| crystal | space group | system | measured | method | remark | result |
|---|---|---|---|---|---|---|
| Zr4TaB2 | Pm | - | - | r2SCAN | - | net spin moment 0.00 μB per atom |
| SrCa₂Au(110) slab | P4mm | film 10.6 angstroms in thickness | - | r2SCAN+SOC | - | D(E) averaged from about 0.2 eV below to about 0.2 eV above EF 0.849 states/eV per atom |
| CsGaUS4 | P21/m | - | - | r2SCAN+rVV10 | - | electron effective mass 5.40 m_0 |
| Al₂SSe₂ | Imm2 | - | - | PBEsol | - | V/N 23.6 Å³ per atom |
| Nb3Fe | P4/mmm | - | - | r2SCAN | - | V/N 16.4 Å³ per atom |
| Rb₅NaF₆ | C2/m | - | - | r2SCAN shifted to the HSE06 gap | - | refractive index extrapolated to infinite wavelength 1.43; electronic part of the relative permittivity (εel) 2.04; refractive index at 589 nm 1.43; static electronic birefringence 0.001; refractive-index anisotropy at 589 nm 0.001; Abbe number (νd) 93 |
| SrCa₃Mn₂O₈ | P4mm | - | - | r2SCAN+U | - | separation of the two highest valence bands in the VBM spin channel 0.00 eV |
| ScRh₂Pt | P4/mmm | - | - | r2SCAN | - | interband imaginary permittivity ε″ at 0.5 eV 18; interband imaginary permittivity ε″ at 0.75 eV 44; interband imaginary permittivity ε″ at 1 eV 52; interband imaginary permittivity ε″ at 1.25 eV 53; interband imaginary permittivity ε″ at 1.5 eV 42; interband imaginary permittivity ε″ at 2 eV 18 |
| Pm-3m ZrRh3(110) on Pm-3m LaAlO3(110) | - | - | - | r2SCAN+rVV10 | this method failed a lab check: work of separation | ideal work of separation 2.16 J/m^2 |
| YAlS3 | Pnma | (010) surface, ending in half a plane of Al over S, from the bulk band edges | - | HSE06 | - | surface ionisation energy 6.36 eV |
| ZnMnAl₄Se₈ | P4̄ | - | - | r2SCAN+rVV10 shifted to the HSE06 gap | - | refractive index extrapolated to infinite wavelength 2.35; electronic part of the relative permittivity (εel) 5.54; refractive index at 589 nm 2.46; static electronic birefringence 0.007; refractive-index anisotropy at 589 nm 0.007; Abbe number (νd) 17 |
| K₂TlVSe₄ | I4̄2m | - | - | r2SCAN | - | static dielectric constant ε0 13.4 |
| wolframite-type magnesium molybdate | P2/c | - | MgMoO4 (C2/m): band gap = 4.97 eV (single crystal, optical absorption edge) | PBE+D3 | - | calculated Eg^dir 2.57 eV |
| Lu₂Mo₂C₃ | C2/m | (001) biaxial strain, ε = +1.5% | - | PBEsol | - | D(E) averaged from about 0.2 eV below to about 0.2 eV above EF 0.310 states/eV per atom; strain-induced change in total energy 6.914 meV/atom; mean biaxial stress (tension positive) 5.377 GPa |
| Ag₆ZnGa(111) slab | P4/mmm | - | - | r2SCAN | - | surface formation energy 0.95 J/m^2 |
| delta-vanadyl phosphate | - | uniaxial [001] strain of +2% | - | r2SCAN+D3(BJ) | - | harmonic average of the effective mass of holes over crystal directions 4.913 m_0 |
| CsNa2BiCl6 | R3 | - | - | r2SCAN+rVV10 | - | absolute value of eQV_zz/h at the bismuth nucleus 56.9 MHz; highest NQR transition frequency for Bi 9.48 MHz |
| Gd₃ScC | Pm3̄m | cell parameters taken from Gd₃ScO | - | PBEsol+SOC | - | D(E) averaged from about 0.2 eV below to about 0.2 eV above EF 1.503 states/eV per atom; highest spin magnetic moment among all atomic sites 6.849 μB; largest single-atom μ_orb (magnitude) 0.018 μB |
| HfMoNiSi₂ | I4̄m2 | - | - | rVV10 | - | E_form -0.33 eV per atom |
| Li₂SnSe₃ | Cc | neutral Se-site vacancy | - | r2SCAN+rVV10 | - | vacancy-induced change in total magnetic moment 0.00 μB |
| La₄CoZn₃ | P4/mmm | - | - | r2SCAN | - | interband imaginary permittivity ε″ at 0.5 eV 78; interband imaginary permittivity ε″ at 0.75 eV 45; interband imaginary permittivity ε″ at 1 eV 29; interband imaginary permittivity ε″ at 1.25 eV 24; interband imaginary permittivity ε″ at 1.5 eV 24; interband imaginary permittivity ε″ at 2 eV 20 |
| Ba2VO(PO4)2 | C2/c | P 2p3/2 core level | - | r2SCAN+U | - | core-level-to-VBM binding energy difference 133.70 eV |
| Sc6O5N | C2/m | - | - | r2SCAN | - | V/N 11.1 Å³ per atom |
| Sn₄GeTe₄Se | R3m | - | - | r2SCAN+rVV10 and r2SCAN | signs depend on the cell's orientation | e15 coefficient -10.7 C/m2; e22 coefficient 2.02 C/m2; e31 coefficient -0.73 C/m2; e33 coefficient -3.73 C/m2 |
| CsMoO₂(NO₃)₃ | C2 | - | - | r2SCAN | - | elastic stiffness constant C46 -0.1 GPa |
| β-Ta₂N(101̄0) deposited on trigonal BaSb₂O₆(101̄1) | - | - | - | r2SCAN+rVV10 | - | smallest cross-interface atomic separation 1.86 Å; interface dipole potential -0.11 eV |
| ScCrTeO₆ | P3̄1c | - | - | r2SCAN+U | - | ab-plane hole mass 3.9 m_0; mh* (∥ c) 4.8 m_0 |
| HfZr2Al | P4/mmm | - | - | r2SCAN | - | CIE L* 81; CIELAB red-green coordinate a* -1; b* value -1; C* (CIELAB color) 1 |
| Y₂O₂(SeO₄) | I4₁/acd | - | - | r2SCAN | - | energy separation between the two highest valence bands 0.00 eV |
| Sr₄Hf₃O₁₀ | Cmce | - | - | r2SCAN | has imaginary modes; without LO-TO splitting | ω_max(Γ) 824 1/cm |
| amorphous Ta80Hf14Al6 oxide | - | - | - | r2SCAN+rVV10 | a learned potential made the glass | Cahill minimum lattice thermal conductivity at room temperature 0.75 W m⁻¹ K⁻¹; Cahill–Pohl κ_min(T → ∞) 0.80 W m⁻¹ K⁻¹; vL 3.94 km s⁻¹; transverse acoustic velocity 2.18 km s⁻¹ |
| Fe₂Pt₆Au | C2/m | - | - | r2SCAN | - | net magnetization 0.74 T; spin polarization at the Fermi level -34 % |